DFT results

Na5H(OH)4 (Cc) / DFT (PBEsol) / formation energy -1.18 eV per atom
A15 Mo3Si (Pm-3n), Bi substituting for Si, 1 in 8 / DFT (PBEsol) / D(E) averaged from about 0.4 eV below to about 0.4 eV above E_F 0.520 states/eV per atom
tetragonal Sr2GaTaO6 (I4/m) / HSE06 hybrid DFT / calculated VBM–CBM gap 5.69 eV
monoclinic LiBiCl4 (C2/m), two-dimensional crystal, 1 layer / DFT-LDA / cleavage energy 0.16 J m-2
monoclinic Ga2AlP2N (Cm) / DFT (PBEsol) / calculated direct gap E_g,dir 0.403 eV
trigonal CaZn2Sb2 (P-3m1), at 3 GPa / DFT (PBEsol) / D(E) averaged from about 0.2 eV below to about 0.2 eV above E_F 0.051 states/eV per atom / elastic stiffness constant C11 106.6 GPa / elastic stiffness constant C12 50.16 GPa / elastic stiffness constant C13 40.33 GPa / elastic stiffness constant C33 92.24 GPa / elastic stiffness constant C44 -5.82 GPa
CuAu-ordered CuAlSe2 / HSE06 hybrid DFT / energy above the convex hull of competing phases 15 meV per atom
trigonal SbBr3 (P31c) / r²SCAN+D3 / total magnetic moment per atom 0.00 μB per atom
LiDySe2 (R-3m) / r2SCAN meta-GGA / mass density 5.89 g cm⁻³ / energy above the convex hull of competing phases -52 meV per atom
monoclinic Lu4O5S (C2/m) / r2SCAN meta-GGA / formation energy -3.59 eV per atom
orthorhombic Zn2SbN3 (Imm2), element: Sb / a learned potential, harmonic, on a structure that the potential relaxed and DFT didn't / wavenumber of the lowest-lying q = 0 optical phonon computed with an ML potential (negative for an unstable mode) 133 cm^-1 / highest Γ-point phonon frequency without LO-TO splitting (machine-learning potential) 724 cm^-1 / phonon ω_min over cell-doubling q (ML potential, < 0 if imaginary) 71 cm^-1 / frequency of the most unstable phonon mode with a machine-learned interatomic potential (negative, or 0 if all modes are stable) 0 cm^-1 / highest phonon wavenumber calculated with a machine-learning force field 774 cm^-1 / ⟨ω_ph⟩ (ML potential) 371 cm^-1
Na2FeOsO6 (P21/c) / r2SCAN meta-GGA / total magnetic moment per atom 0.40 μB per atom
orthorhombic NbSb2O7F (Cmmm) / DFT-LDA / volume per atom 12.2 Å³ per atom
tetragonal CoCu (P4/mmm) / r2SCAN meta-GGA / total magnetic moment per atom 0.94 μB per atom
A15-type V3Ge / SevenNet-0 (machine-learned potential) / volume per atom 13.5 Å³ per atom; vs experiment: volume 13.69 Å³/atom (diffraction)
rock-salt YSe / DFT-LDA / volume per atom 22.5 Å³ per atom; vs experiment: volume 23.76 Å³/atom (diffraction)
Ba3WO6 (P21/c) / HSE06 hybrid DFT / volume per atom 16.9 Å³ per atom
tetragonal Cs3RhCl2F4 (I4/m) / the Bethe-Salpeter equation (on r²SCAN's bands) / Bethe-Salpeter binding energy E_b of the first singlet exciton 3.265 eV / energy of the first non-dark singlet exciton relative to the lowest singlet 2890 meV / energy of the lowest singlet exciton relative to the lowest triplet 577.7 meV
Mn5Co3Sb4 (P-43m) / r2SCAN meta-GGA / maximum local magnetic moment 3.81 Bohr magnetons / saturation magnetisation μ_0M_s 1.16 T / magnitude of the spin polarization at the Fermi level 50 % / energy change from FM to the most stable non-FM ordering 33 meV per magnetic atom
orthorhombic Na4O(OH)2 (Pbam) / r²SCAN+rVV10 / mass density 2.15 g cm⁻³ / energy above the convex hull of competing phases 46 meV per atom / cohesive energy 3.37 eV per atom
hcp Hf (P63/mmc), at 1.5 GPa / DFT-LDA / D(E) averaged from about 0.2 eV below to about 0.2 eV above E_F 0.803 states/eV per atom / Fermi-surface average of v_F 3.408 10⁵ m/s
hexagonal Re7B3 (P63mc) / DFT (PBEsol) / mass density 18.78 g cm⁻³ / DOS at the Fermi level 0.50 per eV per atom; vs experiment: density 18.63 g/cm³ (hexagonal, theoretical density)
cubic CsCdBr3 / r2SCAN meta-GGA / volume per atom 34.0 Å³ per atom; vs experiment: volume 30.28 Å³/atom (diffraction)
orthorhombic TaNbO5 (Pmn21) / PBE+D3 (remark: without LO-TO splitting) / ω_max(Γ) 970 cm^-1